How well do first-principles methods describe C15 CaAl2?

Melting point: expt.: 1079 °C, or 1352 K (C15) | calculated: r²SCAN 1425 K; PBEsol 1418 K
Young's modulus: expt.: 85.5 GPa (nanoindentation) | calculated: revTPSS 108 GPa; r²SCAN 109 GPa; HSE06 103 GPa; PBE0 101 GPa; vdW-DF-cx 105 GPa; r2SCAN+rVV10 111 GPa; r2SCAN+D4 112 GPa; BEEF-vdW 102 GPa; r2SCAN0 107 GPa; PBEsol 107.7 GPa; optB88-vdW 97.3 GPa; revPBE+D3 117 GPa; PBE 100.2 GPa; vdW-DF2 84.6 GPa
Density: expt.: 2.405 g/cm³ (X-ray density) | calculated: PBEsol 2.49 g/cm³; PBE 2.43 g/cm³; r²SCAN 2.46 g/cm³
Bulk modulus: expt.: 47 GPa | calculated: PBE0 59.4 GPa; r2SCAN+D4 62.1 GPa; vdW-DF3-opt2 59.2 GPa; vdW-DF-cx 59.3 GPa; optB86b-vdW 59.1 GPa; r²SCAN 60.8 GPa; r2SCAN0 61.1 GPa; vdW-DF2 50.5 GPa; PBEsol 59.27 GPa; revPBE+D3 62.9 GPa; revTPSS 60.2 GPa; HSE06+D3 65.2 GPa; PBE 56 GPa; LDA 59.68 GPa
Formation energy: expt.: -100 kJ/mol, or -0.346 eV/atom (formation enthalpy) | calculated: PBE0 -0.339 eV/atom; MACE-MPA-0 (machine-learned potential) -0.341 eV/atom; r2SCAN+D3 -0.37 eV/atom; optB88-vdW -0.41 eV/atom; HSE06 -0.333 eV/atom; r2SCAN-L -0.37 eV/atom; LDA -0.376 eV/atom; PET-OMAD-S (machine-learned potential) -0.335 eV/atom; PET-MAD (a learned potential that was trained on r2SCAN), at its own relaxed structure and not DFT's -0.362 eV/atom; r²SCAN -0.363 eV/atom; vdW-DF3-opt2 -0.372 eV/atom; MS2 -0.324 eV/atom; PBE -0.332 eV/atom; PBEsol -0.341 eV/atom
Entropy at 300 K: expt.: 85.4 J/(mol K) (standard entropy, 298 K) | calculated: PET-OMAD-S (machine-learned potential) 88.2 J/(K mol CaAl2); PBEsol 85.26 J/(K mol CaAl2)
C11: expt.: 97 GPa | calculated: vdW-DF3-opt2 117 GPa; OFR2 122 GPa; rVV10 115 GPa; HSE06 118 GPa; PBEsol 118 GPa; r2SCANh 124 GPa; r²SCAN 123 GPa; rev-vdW-DF2 106.1 GPa; MACE-MPA-0 (machine-learned potential) 109.6 GPa; PBE 111.3 GPa; PBE0 121 GPa; BEEF-vdW 115 GPa; MS2 123 GPa; PBE+D3 123 GPa
Lattice constant a: expt.: 8.02 Å (C15 Laves); 8.04 Å (C15 (Cu2Mg type), diffraction) | calculated: OFR2 7.942 Å; rVV10 7.974 Å; RPBE 8.093 Å; PBE+D3 7.9 Å; PBE0 8.006 Å; LDA 7.851 Å; revPBE+D3 7.857 Å; vdW-DF2 8.068 Å; PBEsol 7.943 Å; PBE 8.013 Å; B3LYP 8.065 Å; MS2 7.969 Å; r²SCAN 7.98 Å; HSE06 7.994 Å
Volume: expt.: 21.49 Å³/atom (diffraction) | calculated: HSE06 21.46 Å³/atom; PBE0 21.38 Å³/atom; PBEsol 20.88 Å³/atom; PBE+D3 20.55 Å³/atom; HSE12s 21.5 Å³/atom; MS2 21.09 Å³/atom; WC 20.88 Å³/atom; r²SCAN 21.17 Å³/atom; LDA 20.1 Å³/atom; revTPSS 21.02 Å³/atom; PBE+D4 20.87 Å³/atom; PBE 21.45 Å³/atom; B3LYP 21.85 Å³/atom; PET-MAD-S 1.6 (machine-learned potential) 21.3 Å³/atom